Within DFT-PBEsol, RuO2 (P42/mnm) (on the lattice of RhO2) is found to have a density of states within about 0.2 eV of the Fermi energy of 0.566 states/eV per atom, an unscreened plasma energy averaged over polarisation directions of 3.669 eV, a bare in-plane plasma frequency ω_p,ab of 3.647 eV, a c-axis Drude plasma frequency of 3.713 eV, a mean ρ_0 × λ over crystal directions of 11.53 10⁻¹⁶ Ω m² and a resistivity–mean free path product in the basal plane of 11.97 10⁻¹⁶ Ω m². In experiments on unstrained RuO2 (P42/mnm), the plasma energy is 5.22 eV (Drude term of Drude-Lorentz fit, bulk) and the plasma energy is 3.16 eV (in the basal plane, reflectivity). Within DFT-PBEsol, the (11-20) Nb2SC MAX phase surface (4.9 Å film) is found to have a density of states within about 0.2 eV of the Fermi energy of 0.494 states/eV per atom. cubic MgLi2In (No. 225) was studied in DFT-r2SCAN, where its density of states within about 0.2 eV of the Fermi energy equals 0.281 states/eV per atom and its Fermi velocity averaged over the Fermi surface equals 10.69 10⁵ m/s. ScNi2Si2 (I4/mmm) was studied in DFT-PBEsol, where its density of states within about 0.2 eV of the Fermi energy equals 0.695 states/eV per atom, its isotropic shear modulus μ (Hill approximation) equals 64.79 GPa, its isotropic Young's modulus in the Voigt–Reuss–Hill (VRH) scheme equals 170.7 GPa, its second-order elastic constant C11 equals 226.7 GPa, its second-order elastic constant C12 equals 85.21 GPa and its second-order elastic constant C13 equals 137.1 GPa. hcp ruthenium (No. 194) (+1% biaxial strain in the (0001) plane) was studied in optB88-vdW, where its density of states within about 0.2 eV of the Fermi energy equals 0.838 states/eV per atom, its Fermi velocity averaged over the Fermi surface equals 6.615 10⁵ m/s, its E_strain equals 5.282 meV atom⁻¹ and its average in-plane normal stress (+ tensile, − compressive) equals 5.820 GPa. cubic CoCuAg2 (No. 225) was studied in DFT-PBEsol, where its density of states within about 0.2 eV of the Fermi energy equals 1.534 states/eV per atom, its Fermi velocity averaged over the Fermi surface equals 1.750 10⁵ m/s, its spin polarization around the Fermi energy equals -79.91 %, its largest on-site spin moment equals 1.608 μB, its unscreened plasma energy averaged over polarisation directions equals 6.145 eV and its mean ρ_0 × λ over crystal directions equals 7.237 10⁻¹⁶ Ω m². Within DFT-PBE, CuMgAs (P4/nmm) is found to have a density of states within about 0.2 eV of the Fermi energy of 0.345 states/eV per atom. Within RPBE+D3, trigonal copper indium oxide (No. 156) (at 4 GPa) is found to have a density of states within about 0.2 eV of the Fermi energy of 0.423 states/eV per atom and a Fermi velocity averaged over the Fermi surface of 1.936 10⁵ m/s. Within DFT-PBEsol, TiAl3-type TaNi3 is found to have a density of states within about 0.2 eV of the Fermi energy of 0.374 states/eV per atom, a Fermi velocity averaged over the Fermi surface of 4.372 10⁵ m/s, an unscreened plasma energy averaged over polarisation directions of 4.275 eV, a bare in-plane plasma frequency ω_p,ab of 4.476 eV, a c-axis Drude plasma frequency of 3.840 eV and a mean ρ_0 × λ over crystal directions of 13.26 10⁻¹⁶ Ω m². Within DFT-r2SCAN, beta-tin (No. 141) (at 6 GPa) is found to have a density of states within about 0.2 eV of the Fermi energy of 0.401 states/eV per atom, a Fermi velocity averaged over the Fermi surface of 14.03 10⁵ m/s, an unscreened plasma energy averaged over polarisation directions of 9.501 eV, a bare in-plane plasma frequency ω_p,ab of 9.680 eV, a c-axis Drude plasma frequency of 9.131 eV and a mean ρ_0 × λ over crystal directions of 8.310 10⁻¹⁶ Ω m². Within RPBE, trigonal SnSi4C3Ge2 (No. 156) (at 5 GPa) is found to have a density of states within about 0.2 eV of the Fermi energy of 0.149 states/eV per atom. Within DFT-PBEsol, hcp cadmium (No. 194) (at 2 GPa) is found to have a density of states within about 0.2 eV of the Fermi energy of 0.263 states/eV per atom.